Computed values

Within DFT-r2SCAN, tetragonal LiBSe2 (I-42d) (at 1.5 GPa) is found to have a lowest optical phonon at the zone centre (negative if imaginary) of 95.17 cm⁻¹, a mean electronic relative permittivity of 5.818, a long-wavelength refractive index (mean over directions) of 2.412 and a birefringence (extraordinary less ordinary index) of 0.013.
A randomly mixed alloy of VRhO3 (R-3c) was studied in r2SCAN+U, where its formation energy equals -1.74 eV/atom.
Within r2SCAN+U, tetragonal TiMnGeO6 (P42nm) is found to have an electron effective mass of 0.71 m_e.
Within DFT-r2SCAN, hexagonal Cd3Li (P63/mmc) is found to have an interband ε2 (3 eV) of 7.3 and an interband ε2 (5 eV) of 1.7.
Within r2SCAN + SOC, monoclinic CdAg2SiTeSe3 (Cm) (remark: The undoped crystal's own electrons and holes change the coefficient by 10 μV/K or more up to 10¹⁸ per cm³ at 600 K and up to 10¹⁹ at 900 K, and the second set's often at heavier doping and lower temperature too. Those values, of which some even have their sign reversed, hang on the gap, and on giving electrons and holes the same relaxation time. r2SCAN usually makes a gap too narrow. HSE06 gives these bands a gap of 1.20 eV) is found to have a undoped conductivity over relaxation time (600 K) of 0.0076 ×10¹⁸ per Ω m s and a undoped conductivity over relaxation time (900 K) of 0.12 ×10¹⁸ per Ω m s.
Within r2SCAN+U, monoclinic Pu2SrK3O9 (Cm) is found to have a field gradient Vzz (Sr) of -2.79 ×10²¹ V/m², a field gradient's asymmetry (Sr) of 0.00, a quadrupole coupling size (Sr) of 20.6 MHz and a highest NQR line (Sr) of 3.43 MHz.
tetragonal Ga2Co2LaB (P4/mmm) (under +3.38% shear between [100] and [001]) was studied in DFT-r2SCAN, where its mean distance to the nearest neighbour equals 2.279 Å, its shortest distance from Co to its first shell of neighbours equals 2.004 Å and its longest distance from Co to its first shell of neighbours equals 2.004 Å.
Ca4LuO(BO3)3 (Cm) was studied in DFT-r2SCAN (remark: signs depend on the cell's orientation), where its Pockels coefficient (r13) equals 0.75 pm/V, its Pockels coefficient (r23) equals -0.64 pm/V, its Pockels coefficient (r53) equals 0.62 pm/V and its Pockels coefficient (r51) equals 0.49 pm/V.
Within DFT-r2SCAN, amorphous Si0.6Ho0.4O1.8/4H-SiC (remark: a learned potential made the glass) is found to have an insulator density of 4.749 g/cm³ and an insulator's optical permittivity of 2.756.
The point defect Br_S in triclinic BiAgP2S6 (P-1) (2i site, fractional coordinates 0.18, 0.82, 0.08, growth regime where this defect forms most readily) was studied in r2SCAN+rVV10 with HSE06 band edges, where its formation energy with Fermi level in mid gap equals 0.79 eV.
Within DFT-r2SCAN, trigonal In6Si2O7 (P-3) is found to have a shear modulus of 12 GPa and a Young's modulus of 32 GPa.
Within Boltzmann equation in r2SCAN+U, Ni5O8 (R-3m) (temperature: 300) is found to have a mean width of the phonons, as a share of their frequency, at 300 K by the Boltzmann equation in r2SCAN+U of 0.66 % and a share of the lattice thermal conductivity that is tunnelling between modes at 300 K by the Boltzmann equation in r2SCAN+U of 1.08 %.
orthorhombic Ni6WSb (Pmm2) was studied in DFT-r2SCAN, where its mean interband ε2 from 800 to 2500 nm equals 40.
rhombohedral Ir6Ta7 (R-3m) was studied in DFT-r2SCAN, where its shear modulus equals 135 GPa, its Young's modulus equals 351 GPa, its Poisson ratio equals 0.29, its density equals 18.8 g/cm³, its hydrostatic bulk modulus equals 284 GPa and its universal anisotropy index equals 0.30.
Within r2SCAN+D3(BJ)-ATM, cubic RhSrKH6 (F-43m) ((110) biaxial strain, ε = +3%) is found to have an energy relative to the unstrained cell of 4.957 meV/atom and a mean in-plane stress, positive in tension of 2.025 GPa.
Nb2Se3 (P3m1) was studied in DFT-HSE06, where its calculated band gap equals 0.00 eV. In the lab, Nb2Se3 (P21/m) shows a band gap of 0 eV (a metal, no gap).